Q: What does r2SCAN+U give for the manganese gallium oxide MnGa$_4$O$_8$ in C2/m (at 600 K)?
A: The lattice thermal conductivity κ$_L$ is 8.0 W/(m K), the phonon thermal conductivity of the isotopically pure crystal is 8.0 W/(m K), the lattice thermal conductivity at a crystallite size of 100 nm is 5.7 W/(m K), the phonon thermal diffusivity is 2.3 mm²/s, the isochoric volumetric heat capacity is 3.47 MJ/(m³ K) and the heat-capacity-weighted phonon–phonon linewidth in per cent of frequency is 2.8.

Q: What does r²SCAN give for CuMgP$_4$O$_{12}$ in C2/c (at 600 K)?
A: The lattice thermal conductivity κ$_L$ is 1.4 W/(m K), the phonon thermal conductivity of the isotopically pure crystal is 1.4 W/(m K), the lattice thermal conductivity at a crystallite size of 100 nm is 1.4 W/(m K), the phonon thermal diffusivity is 0.48 mm²/s, the isochoric volumetric heat capacity is 3.01 MJ/(m³ K) and the heat-capacity-weighted phonon–phonon linewidth in per cent of frequency is 6.4.

Task: estimate the r2SCAN+rVV10 result for the barium magnesium selenide BaMg$_2$Se$_3$ in Immm (at 600 K).
Answer: a-axis phonon thermal conductivity κ$_{ph}$ 1.1 W/(m K), lattice contribution to the b-axis thermal conductivity 1.6 W/(m K) and κ$_{ph}$ ∥ c 0.91 W/(m K)

Task: estimate the r2SCAN+rVV10 result for MgMn2Te4 in Fd-3m (at 300 K) (remark: metallic, and in good metals electrons carry most of the heat; the lattice part leaves out scattering by electrons, so may be too high).
Answer: lattice thermal conductivity κ$_L$ 2.8 W/(m K), phonon thermal conductivity of the isotopically pure crystal 2.8 W/(m K), lattice thermal conductivity at a crystallite size of 100 nm 1.8 W/(m K), phonon thermal diffusivity 2.0 mm²/s, isochoric volumetric heat capacity 1.39 MJ/(m³ K) and heat-capacity-weighted phonon–phonon linewidth in per cent of frequency 1.9

Task: estimate the r²SCAN result for the strontium copper oxide Sr$_3$Cu$_2$O$_5$ in Immm (at 300 K).
Answer: a-axis phonon thermal conductivity κ$_{ph}$ 6.1 W/(m K), lattice contribution to the b-axis thermal conductivity 9.2 W/(m K) and κ$_{ph}$ ∥ c 6.7 W/(m K)

Task: estimate the r2SCAN+rVV10 result for the barium manganese uranium sulfide Ba$_3$MnUS$_6$ in R$\bar{3}$c (at 300 K).
Answer: a-axis phonon thermal conductivity κ$_{ph}$ 1.8 W/(m K), lattice contribution to the b-axis thermal conductivity 1.8 W/(m K) and κ$_{ph}$ ∥ c 2.5 W/(m K)

Q: What does r²SCAN give for Be$_2$Si$_2$AsP$_3$ in C2 (at 600 K)?
A: The lattice thermal conductivity κ$_L$ is 33 W/(m K), the phonon thermal conductivity of the isotopically pure crystal is 34 W/(m K), the lattice thermal conductivity at a crystallite size of 100 nm is 13 W/(m K), the phonon thermal diffusivity is 15 mm²/s, the isochoric volumetric heat capacity is 2.24 MJ/(m³ K) and the heat-capacity-weighted phonon–phonon linewidth in per cent of frequency is 0.67.

Q: What does r²SCAN give for the gold aluminum sulfide AuAlS$_2$ in P6$_3$/mmc (at 300 K)?
A: The a-axis phonon thermal conductivity κ$_{ph}$ is 14 W/(m K), the lattice contribution to the b-axis thermal conductivity is 14 W/(m K) and the κ$_{ph}$ ∥ c is 26 W/(m K).

Q: What does r²SCAN give for the copper scandium fluoride CuScF$_5$ in C2/c (at 300 K)?
A: The lattice thermal conductivity κ$_L$ is 3.9 W/(m K), the phonon thermal conductivity of the isotopically pure crystal is 3.9 W/(m K), the lattice thermal conductivity at a crystallite size of 100 nm is 3.5 W/(m K), the phonon thermal diffusivity is 1.4 mm²/s, the isochoric volumetric heat capacity is 2.71 MJ/(m³ K) and the heat-capacity-weighted phonon–phonon linewidth in per cent of frequency is 4.1.

Q: What does r2SCAN+rVV10 give for Ca$_5$Sb$_2$Te$_2$ in Cmce (at 300 K)?
A: The a-axis phonon thermal conductivity κ$_{ph}$ is 1.2 W/(m K), the lattice contribution to the b-axis thermal conductivity is 0.95 W/(m K) and the κ$_{ph}$ ∥ c is 1.1 W/(m K).

Q: What does r2SCAN+rVV10 give for Ba$_{12}$FeSi$_3$S$_{20}$ in Pm (at 300 K)?
A: The a-axis phonon thermal conductivity κ$_{ph}$ is 1.0 W/(m K), the lattice contribution to the b-axis thermal conductivity is 1.1 W/(m K) and the κ$_{ph}$ ∥ c is 0.97 W/(m K).

Q: What does r2SCAN+U give for Mg30MnFeO32 in Pmmm (at 300 K)?
A: The lattice thermal conductivity κ$_L$ is 27 W/(m K), the phonon thermal conductivity of the isotopically pure crystal is 28 W/(m K), the lattice thermal conductivity at a crystallite size of 100 nm is 12 W/(m K), the phonon thermal diffusivity is 8.2 mm²/s, the isochoric volumetric heat capacity is 3.29 MJ/(m³ K) and the heat-capacity-weighted phonon–phonon linewidth in per cent of frequency is 0.86.

Q: What does r2SCAN+U give for BaFeRhO6 in P312 (at 300 K)?
A: The lattice thermal conductivity κ$_L$ is 5.7 W/(m K), the phonon thermal conductivity of the isotopically pure crystal is 5.7 W/(m K), the lattice thermal conductivity at a crystallite size of 100 nm is 4.4 W/(m K), the phonon thermal diffusivity is 2.5 mm²/s, the isochoric volumetric heat capacity is 2.25 MJ/(m³ K) and the heat-capacity-weighted phonon–phonon linewidth in per cent of frequency is 1.5.

Task: estimate the r²SCAN result for MgB4 in Pnma (at 600 K).
Answer: lattice thermal conductivity κ$_L$ 7.1 W/(m K), phonon thermal conductivity of the isotopically pure crystal 7.5 W/(m K), lattice thermal conductivity at a crystallite size of 100 nm 5.9 W/(m K), phonon thermal diffusivity 1.8 mm²/s, isochoric volumetric heat capacity 3.87 MJ/(m³ K) and heat-capacity-weighted phonon–phonon linewidth in per cent of frequency 2.3

Task: estimate the r2SCAN+rVV10 result for chalcopyrite InAlAs2 in I-42d (at 600 K).
Answer: a-axis phonon thermal conductivity κ$_{ph}$ 8.6 W/(m K), lattice contribution to the b-axis thermal conductivity 8.6 W/(m K) and κ$_{ph}$ ∥ c 7.8 W/(m K)

Task: estimate the r2SCAN+U result for Mg5NiO6 in C2/m (at 600 K).
Answer: lattice thermal conductivity κ$_L$ 12 W/(m K), phonon thermal conductivity of the isotopically pure crystal 13 W/(m K), lattice thermal conductivity at a crystallite size of 100 nm 8.3 W/(m K), phonon thermal diffusivity 3.0 mm²/s, isochoric volumetric heat capacity 4.14 MJ/(m³ K) and heat-capacity-weighted phonon–phonon linewidth in per cent of frequency 2.2

Q: What does r²SCAN give for GaO in Imm2 (at 300 K)?
A: The lattice thermal conductivity κ$_L$ is 33 W/(m K), the phonon thermal conductivity of the isotopically pure crystal is 34 W/(m K), the lattice thermal conductivity at a crystallite size of 100 nm is 17 W/(m K), the phonon thermal diffusivity is 16 mm²/s, the isochoric volumetric heat capacity is 2.11 MJ/(m³ K) and the heat-capacity-weighted phonon–phonon linewidth in per cent of frequency is 0.77.

Task: estimate the r2SCAN+rVV10 result for CdSnAsP in Cc (at 600 K).
Answer: lattice thermal conductivity κ$_L$ 4.4 W/(m K), phonon thermal conductivity of the isotopically pure crystal 4.4 W/(m K), lattice thermal conductivity at a crystallite size of 100 nm 2.1 W/(m K), phonon thermal diffusivity 2.9 mm²/s, isochoric volumetric heat capacity 1.53 MJ/(m³ K) and heat-capacity-weighted phonon–phonon linewidth in per cent of frequency 2.8

Task: estimate the r2SCAN+U result for FeAlF6 in R-3 (at 300 K).
Answer: a-axis phonon thermal conductivity κ$_{ph}$ 7.8 W/(m K), lattice contribution to the b-axis thermal conductivity 7.8 W/(m K) and κ$_{ph}$ ∥ c 11 W/(m K)

Q: What does r²SCAN give for CuZn$_2$(PO$_4$)$_2$ in P$\bar{1}$ (at 300 K)?
A: The lattice thermal conductivity κ$_L$ is 6.9 W/(m K), the phonon thermal conductivity of the isotopically pure crystal is 7.0 W/(m K), the lattice thermal conductivity at a crystallite size of 100 nm is 4.3 W/(m K), the phonon thermal diffusivity is 2.7 mm²/s, the isochoric volumetric heat capacity is 2.53 MJ/(m³ K) and the heat-capacity-weighted phonon–phonon linewidth in per cent of frequency is 1.9.

Q: What does r²SCAN give for the silver magnesium aluminum sulfide AgMg$_2$AlS$_4$ in I$\bar{4}$2m (at 300 K)?
A: The lattice thermal conductivity κ$_L$ is 3.6 W/(m K), the phonon thermal conductivity of the isotopically pure crystal is 3.6 W/(m K), the lattice thermal conductivity at a crystallite size of 100 nm is 2.3 W/(m K), the phonon thermal diffusivity is 2.2 mm²/s, the isochoric volumetric heat capacity is 1.65 MJ/(m³ K) and the heat-capacity-weighted phonon–phonon linewidth in per cent of frequency is 2.2.

Task: estimate the r2SCAN+U result for 3R-CuFeO$_2$ (at 300 K).
Answer: a-axis phonon thermal conductivity κ$_{ph}$ 17 W/(m K), lattice contribution to the b-axis thermal conductivity 17 W/(m K) and κ$_{ph}$ ∥ c 35 W/(m K)
As measured, it has a thermal conductivity of 8.6 W/(m K) (301 K) and a thermal conductivity of 6 W/(m K) (304 K).

Q: What does r²SCAN give for ZnGeAsP in I2$_1$2$_1$2$_1$ (at 600 K)?
A: The lattice thermal conductivity κ$_L$ is 10 W/(m K), the phonon thermal conductivity of the isotopically pure crystal is 10 W/(m K), the lattice thermal conductivity at a crystallite size of 100 nm is 4.7 W/(m K), the phonon thermal diffusivity is 5.4 mm²/s, the isochoric volumetric heat capacity is 1.91 MJ/(m³ K) and the heat-capacity-weighted phonon–phonon linewidth in per cent of frequency is 1.8.

Q: What does r²SCAN give for the zirconium oxide ZrO$_2$ in Pnma (at 300 K)?
A: The a-axis phonon thermal conductivity κ$_{ph}$ is 12 W/(m K), the lattice contribution to the b-axis thermal conductivity is 18 W/(m K) and the κ$_{ph}$ ∥ c is 16 W/(m K).
Experimentally, ZrO2 (cubic, Fm-3m) has a thermal conductivity of 2 W/(m K) (ceramic). Experimentally, ZrO2 (phase not stated) has a thermal conductivity of 0.0209 W/(cm K), or 2.09 W/(m K).

Task: estimate the r²SCAN result for the magnesium cadmium sulfide MgCd$_2$S$_3$ in Imm2 (at 300 K).
Answer: lattice thermal conductivity κ$_L$ 8.8 W/(m K), phonon thermal conductivity of the isotopically pure crystal 9.1 W/(m K), lattice thermal conductivity at a crystallite size of 100 nm 4.0 W/(m K), phonon thermal diffusivity 5.7 mm²/s, isochoric volumetric heat capacity 1.55 MJ/(m³ K) and heat-capacity-weighted phonon–phonon linewidth in per cent of frequency 1.3

Q: What does r²SCAN give for Cu$_3$NbSe$_2$S$_2$ in Cmm2 (at 300 K)?
A: The lattice thermal conductivity κ$_L$ is 5.2 W/(m K), the phonon thermal conductivity of the isotopically pure crystal is 5.3 W/(m K), the lattice thermal conductivity at a crystallite size of 100 nm is 2.9 W/(m K), the phonon thermal diffusivity is 2.9 mm²/s, the isochoric volumetric heat capacity is 1.77 MJ/(m³ K) and the heat-capacity-weighted phonon–phonon linewidth in per cent of frequency is 2.0.

Task: estimate the r2SCAN+U result for La7Mo7O30 in R-3 (at 300 K).
Answer: lattice thermal conductivity κ$_L$ 2.1 W/(m K), phonon thermal conductivity of the isotopically pure crystal 2.1 W/(m K), lattice thermal conductivity at a crystallite size of 100 nm 1.6 W/(m K), phonon thermal diffusivity 0.86 mm²/s, isochoric volumetric heat capacity 2.43 MJ/(m³ K) and heat-capacity-weighted phonon–phonon linewidth in per cent of frequency 2.6

Q: What does r2SCAN+rVV10 give for Ag$_2$MnGeTe$_4$ in I$\bar{4}$2m (at 300 K)?
A: The lattice thermal conductivity κ$_L$ is 0.96 W/(m K), the phonon thermal conductivity of the isotopically pure crystal is 0.96 W/(m K), the lattice thermal conductivity at a crystallite size of 100 nm is 0.71 W/(m K), the phonon thermal diffusivity is 0.73 mm²/s, the isochoric volumetric heat capacity is 1.30 MJ/(m³ K) and the heat-capacity-weighted phonon–phonon linewidth in per cent of frequency is 4.7.

Q: What does r²SCAN give for CaTaAsO6 in P-31c (at 600 K)?
A: The a-axis phonon thermal conductivity κ$_{ph}$ is 3.5 W/(m K), the lattice contribution to the b-axis thermal conductivity is 3.5 W/(m K) and the κ$_{ph}$ ∥ c is 1.8 W/(m K).

Q: What does r²SCAN give for Sr$_3$BN$_3$ in P4/mmm (at 300 K)?
A: The lattice thermal conductivity κ$_L$ is 4.8 W/(m K), the phonon thermal conductivity of the isotopically pure crystal is 4.8 W/(m K), the lattice thermal conductivity at a crystallite size of 100 nm is 3.6 W/(m K), the phonon thermal diffusivity is 2.5 mm²/s, the isochoric volumetric heat capacity is 1.89 MJ/(m³ K) and the heat-capacity-weighted phonon–phonon linewidth in per cent of frequency is 2.7.

Task: estimate the r²SCAN result for CaHfN2 in R-3m (at 600 K).
Answer: a-axis phonon thermal conductivity κ$_{ph}$ 7.7 W/(m K), lattice contribution to the b-axis thermal conductivity 7.7 W/(m K) and κ$_{ph}$ ∥ c 4.6 W/(m K)

Q: What does r2SCAN+rVV10 give for VP2S6 in P1 (at 300 K)?
A: The lattice thermal conductivity κ$_L$ is 7.1 W/(m K), the phonon thermal conductivity of the isotopically pure crystal is 7.2 W/(m K), the lattice thermal conductivity at a crystallite size of 100 nm is 4.2 W/(m K), the phonon thermal diffusivity is 4.3 mm²/s, the isochoric volumetric heat capacity is 1.65 MJ/(m³ K) and the heat-capacity-weighted phonon–phonon linewidth in per cent of frequency is 1.1.